Q: What does r2SCAN+U give for NaAc4Co3O12 in Im-3?
A: The abs. cross section per particle volume (small sphere in water, 400–700 nm) is 9.0 μm²/μm³ and the abs. cross section per particle volume (small sphere in water, 700–1350 nm) is 12 μm²/μm³.

Task: estimate the r2SCAN+rVV10 result for AsS3Sc in Pnma (absolute temperature 600 K).
Answer: κ_lat 1.9 W/(m K), lattice thermal conductivity κ_l in the absence of isotopic disorder 1.9 W/(m K), lattice thermal conductivity at a crystallite size of 100 nm 1.6 W/(m K), lattice contribution to the thermal diffusivity 1.0 mm²/s, C_V/V 1.82 MJ/(m³ K) and anharmonic phonon linewidth as a percentage of phonon frequency (weighted by heat capacity) 4.0

Task: estimate the r2SCAN+rVV10 result for Ag3Cl6I2Tc in C2/m.
Answer: resistivity–mean free path product along the worst axis 143 ×10⁻¹⁶ Ω m² and spin polarization of the current 97 %

Task: estimate the r2SCAN with spin–orbit coupling result for electrons in LaPdSbO6 in P312.
Answer: max. power factor/τ (T = 300 K) 14 ×10¹⁰ W/(m K² s), max. power factor/τ (T = 600 K) 26 ×10¹⁰ W/(m K² s) and max. power factor/τ (T = 900 K) 28 ×10¹⁰ W/(m K² s)

Q: What does r2SCAN+rVV10 give for CSSeTa2 in P3m1?
A: The modulus of rigidity is 49.9 GPa, the modulus of elasticity in tension is 123 GPa, the Poisson coefficient is 0.23, the density ρ is 9.70 g/cc, the incompressibility K is 59.1 GPa and the elastic anisotropy (universal index) is 5.5.

Q: What does HSE06+BSE give for La2O6SnSr in R-3 (remark: doubtful)?
A: The binding energy E_bind of the lowest momentum-direct exciton is 0.844 eV, the optical gap (lowest bright exciton) is 5.011 eV and the n_BSE(589 nm) is 2.014.

Q: What does r2SCAN give for Sc3RuIn in Fmmm?
A: The L* value is 77, the colour parameter a* is 0.00, the CIELAB b* (+ yellow, − blue) is 4 and the CIELAB chroma C* is 4.

Q: What does WC give for NSc2 in P-3m1?
A: The V/N is 15.8 Å³ per atom.

Task: estimate the r2SCAN result for Ni5V in P-62m (remark: without LO-TO splitting).
Answer: highest Γ-point phonon frequency 311 1/cm

Experiment gives BaCdO6Se2 (Pnma) a volume of 16.10 Å³/atom (273 K, diffraction).
Q: What does r2SCAN give for BaCdO6Se2 in Pnma?
A: The V/N is 16.2 Å³ per atom.

Task: estimate the PET-OMAD-S (machine-learned potential) result for Ag5In in P-62m.
Answer: frequency of the lowest Γ-point optical mode (negative values denote imaginary frequencies) 73.12 1/cm

Q: What does r2SCAN give for AgAu4La5 in P4/mmm?
A: The number of 5d electrons per lanthanum atom in filled states is 2.2, the centre of gravity of the occupied La 5d states with respect to the Fermi energy is -2.26 eV, the number of 4f electrons per lanthanum atom in filled states is 0.2, the centre of gravity of the occupied La 4f states with respect to the Fermi energy is -1.95 eV, the number of 4d electrons per silver atom in filled states is 9.7 and the centre of gravity of the occupied Ag 4d states with respect to the Fermi energy is -5.05 eV.